The ionization energy of tantalum is 7.55 eV.

The element praseodymium has an ionization energy of 5.47 eV.